[measured] GaCuCl4 (P-42c, Z = 2, 288 K, diffraction): unit cell volume = 298.8 Å³
[measured] UO2F2 (R-3m, hexagonal axes, 15 atoms per cell): unit cell volume = 239.5 Å³
[measured] Al2B3HO8 (Pnma, 56 atoms per cell, 293 K, diffraction): unit cell volume = 697.4 Å³
[measured] TmH2 (Fm-3m, 12 atoms per cell): unit cell volume = 131.9 Å³
[measured] Cu2MnSn (L2_1, Fm-3m, 16 atoms per cell): unit cell volume = 232.6 Å³
[measured] CdH10C2N2Cl4 (P21/c, Z = 2, 298 K, diffraction): unit cell volume = 461.1 Å³
[measured] LiI (rock salt, Fm-3m, Z = 4, X-ray diffraction): unit cell volume = 216 Å³
[measured] Eu3Bi2S4F4 (tetragonal 3244-type, I4/mmm, Z = 2, 300 K, powder XRD): unit cell volume = 539.1 Å³
[measured] CaCuSb (P63/mmc, Z = 2, diffraction): unit cell volume = 139.8 Å³
[measured] C12H8O3 (P-1, Z = 2, 120 K, diffraction): unit cell volume = 443.9 Å³
[measured] Tm (hcp, P63/mmc, 2 atoms per cell): unit cell volume = 59.66 Å³
[measured] Li (Im-3m, 2 atoms per cell, 293 K, diffraction): unit cell volume = 43.21 Å³
[measured] K3ErSi2O7 (P63/mcm, 78 atoms per cell, diffraction): unit cell volume = 1194 Å³
[measured] Sn4Au (Ccce, 20 atoms per cell, X-ray diffraction): unit cell volume = 500 Å³
[measured] Mn4N (perovskite, Pm-3m, 5 atoms per cell): unit cell volume = 57.38 Å³
[measured] ThIn3 (L1_2, Pm-3m, 4 atoms per cell): unit cell volume = 103.4 Å³
[measured] Tl2Ba2CaCu2O8 (I4/mmm, Z = 2, O8+delta): unit cell volume = 435.7 Å³
[measured] YbNi4P2 (tetragonal ZrFe4Si2 type, P42/mnm, 14 atoms per cell, 300 K, powder X-ray diffraction): unit cell volume = 178.6 Å³
[measured] GdMg2Cu9 (hexagonal, ordered CeNi3-derived, P63/mmc, 24 atoms per cell, 300 K, powder x-ray diffraction): unit cell volume = 353.8 Å³
[measured] VCl3 (DO5, R-3, hexagonal axes, 24 atoms per cell): unit cell volume = 545.5 Å³
[measured] TmMn6Ge6 (P6/mmm, 13 atoms per cell, diffraction): unit cell volume = 191.4 Å³
[measured] Li3BP2O8 (P-1, 28 atoms per cell, 293 K, diffraction): unit cell volume = 279.1 Å³
[measured] AgGd (CsCl type, Pm-3m, Z = 1, 298 K): unit cell volume = 48.59 Å³
[measured] Ni3P (Ni3P type, I-4, Z = 8, annealed at 700 C, multiphase sample, XRD): unit cell volume = 352 Å³